First-principles data

r²SCAN gives Co4Ga2O9 (P-3c1) an energy of formation of -1.5 eV per atom. r²SCAN gives tetragonal YCeO₂Te (I4mm) an energy of formation of -3.2 eV per atom. r2SCAN+rVV10 predicts that cubic InPd (P2₁3) has an energy of formation of -0.6 eV per atom. In the lab, InPd (Pm-3m) shows a formation enthalpy of -122.8 kJ/mol (powder, 320 K, liquid-tin solution calorimetry). r2SCAN+rVV10 gives monoclinic C₉H₁₃NO₄ (P2₁) an energy of formation of -0.3 eV per atom. PET-OMAD-S (machine-learned potential) gives tetragonal GaAlPBi (P4̄m2) an energy of formation of -0.1 eV per atom. r²SCAN gives hexagonal NiFe₃Zr₂ (P6₃/mmc) an energy of formation of -0.2 eV per atom. PBEsol predicts that tetragonal PtFe₂W (I4̄m2) has an energy of formation of -0.1 eV per atom. PBEsol predicts that tetragonal ZnPt₂Y (I4/mmm) has an energy of formation of -0.8 eV per atom. r²SCAN gives tetragonal RhMnLaGe₂ (I4̄m2) an energy of formation of -0.8 eV per atom. r²SCAN gives KBrO2F2 (Cmcm) an energy of formation of -1.1 eV per atom. r²SCAN gives tetragonal Cu₃Sr₂BaO₆ (P4/mmm) an energy of formation of -1.8 eV per atom. r²SCAN predicts that orthorhombic Au₂PtHfSr (Pmma) has an energy of formation of -0.9 eV per atom. r2SCAN+rVV10 predicts that C17H11NO (Pc) has an energy of formation of 0.0 eV per atom. r²SCAN predicts that monoclinic Ga₆IrCa₂ (C2/m) has an energy of formation of -0.5 eV per atom. r2SCAN+rVV10 gives tetragonal Ga₃PdLa (I4̄m2) an energy of formation of -0.8 eV per atom. r²SCAN gives hexagonal SnZr₄C₂Sb (P6̄m2) an energy of formation of -0.9 eV per atom.